First-principles data

silver telluride (Ag3Te2) (P4mm, #99) by r2SCAN+rVV10 => ΔE_hull 40 meV/atom, cohesive energy per atom 2.94 eV atom⁻¹, DOS(EF) 0.43 per eV per atom, γ_bare 5.10 mJ/(mol K²), mass density 7.88 g/cm^3, formation energy with SOC -0.035 eV atom⁻¹
rhodium tin sulfide (RhSnS4) (C2/m, #12) by r2SCAN+rVV10 => ΔE_hull 104 meV/atom, cohesive energy per atom 4.05 eV atom⁻¹, DOS(EF) 0.66 per eV per atom, γ_bare 9.30 mJ/(mol K²), mass density 4.85 g/cm^3, formation energy with SOC -0.449 eV atom⁻¹
intermetallic Ni7Al (Fm-3m, #225) by PBEsol+DMFT => coefficient of the T-linear term in the electronic heat capacity 84.72 mJ/(mol K²)
tungsten beryllium boride (W2BeB) (Amm2, #38) by r2SCAN => ΔE_hull 0.0 meV/atom, cohesive energy per atom 6.86 eV atom⁻¹, DOS(EF) 0.37 per eV per atom, γ_bare 3.48 mJ/(mol K²), mass density 14.9 g/cm^3, formation energy with SOC -0.362 eV atom⁻¹
silver nickel fluoride (AgNiF2) (R-3m, #166) by r2SCAN+U+rVV10 => ΔE_hull 293 meV/atom, DOS(EF) 0.07 per eV per atom, γ_bare 0.68 mJ/(mol K²), mass density 5.65 g/cm^3
intermetallic NiAg2CuIn2 (P3m1, #156) by PBEsol+DMFT => coefficient of the T-linear term in the electronic heat capacity 5.670 mJ/(mol K²)
intermetallic Pt4Au5 (I4/mmm, #139) by r2SCAN => ΔE_hull 41 meV/atom, cohesive energy per atom 4.38 eV atom⁻¹, DOS(EF) 0.65 per eV per atom, γ_bare 13.77 mJ/(mol K²), mass density 19.78 g/cm^3, formation energy with SOC 0.030 eV atom⁻¹
Na3MgF6 (R-3) by r2SCAN => ΔE_hull 88 meV/atom, cohesive energy per atom 3.88 eV atom⁻¹, DOS(EF) 1.00 per eV per atom, γ_bare 23.6 mJ/(mol K²), mass density 2.57 g/cm^3
RuO2 (P42/mnm), +4.5% shear strain between [100] and [001] by PBEsol+DMFT => coefficient of the T-linear term in the electronic heat capacity 14.091 mJ/(mol K²); vs measured: RuO2 (P42/mnm): Sommerfeld coefficient 5.13 mJ/(mol K²) (from 1.1 to 10 K, from the heat capacity, on a single crystal)
RhSn2 (Fm-3m) by PBEsol+DMFT => coefficient of the T-linear term in the electronic heat capacity 2.745 mJ/(mol K²)
yttrium aluminum sulfide (Y5AlS4) (I4/m, #87) by r2SCAN => ΔE_hull 34 meV/atom, cohesive energy per atom 5.48 eV atom⁻¹, DOS(EF) 0.30 per eV per atom, γ_bare 7.0 mJ/(mol K²), mass density 4.44 g/cm^3
intermetallic Ta6Mo5Pd (Immm, #71) by r2SCAN => ΔE_hull 7 meV/atom, cohesive energy per atom 6.89 eV atom⁻¹, DOS(EF) 0.44 per eV per atom, γ_bare 12.5 mJ/(mol K²), mass density 13.94 g/cm^3, formation energy with SOC -0.227 eV atom⁻¹